Computed values

Q: What does DFT (PBEsol) give for fluorite-type CuAl2 (#225) (compare: mixture)?
A: The volume in PBEsol is 15.65 Å³ per atom and the formation energy in PBEsol is -0.183 eV per atom.
As measured, CuAl2 (I4/mcm) has a volume of 14.96 Å³/atom (diffraction). As measured, CuAl2 (θ, I4/mcm) has a formation enthalpy of -40.2 kJ/mol.